Calculated properties

## niobium subcarbide in P-3m1, no. 164
PBEsol, quasi-harmonic to first order results
PBEsol coefficient of linear thermal expansion (CLTE) at room temperature, averaged over the three axes: 4.5 ppm/°C
average linear thermal expansion coefficient from 300 to 1000 K calculated with PBEsol: 5.2 ppm/°C
thermodynamic Gruneisen parameter γth from PBEsol at room temperature: 1.28
experiment: Nb2C (phase not stated): linear thermal expansion coefficient = 7 10⁻⁶/K (285 to 463 K)

## CaCuO2 in P4/mmm, no. 123, under 10 GPa
PET-OMAD-S (machine-learned potential) results
remark: without LO-TO splitting
ω_max(Γ): 650 1/cm
experiment: CaCuO2 (infinite-layer, P4/mmm): highest zone-centre phonon = 573 cm⁻¹ (film, 300 K, infrared reflectivity)

## BAl3As4 in Amm2
HSE06@PBE results
theoretical band-gap energy: 1.2 eV

## silicon dioxide in Cc, no. 9, under 9 GPa
DFT-PBEsol results
remark: doubtful: the cell isn't fully relaxed
mean atomic volume: 12 Å3/atom
experiment: SiO2 (Cc) at ambient pressure: volume = 14.74 Å³/atom (diffraction)

## KCoFe3O7 in P3, no. 143, transition: Néel
PBE+U fit to orders, mean field results
mean-field Néel temperature T_N from energy mapping: 1807 K

## Rh3Sn4 in I41/a
DFT (r2SCAN) results
r.m.s. velocity on the Fermi surface: 3.40 10⁵ m/s

## magnesium telluride in Cmc21, no. 36
DFT-PBEsol results
theoretical band-gap energy: 2.4 eV
experiment: MgTe (F-43m): band gap = 3.6 eV

## A15 V3Sn in Pm-3n
DFT-PBEsol results
remark: doubtful
Hill-averaged shear modulus GH: 11.43 GPa
aggregate Young's modulus Y (VRH): 33.59 GPa
ν_VRH: 0.469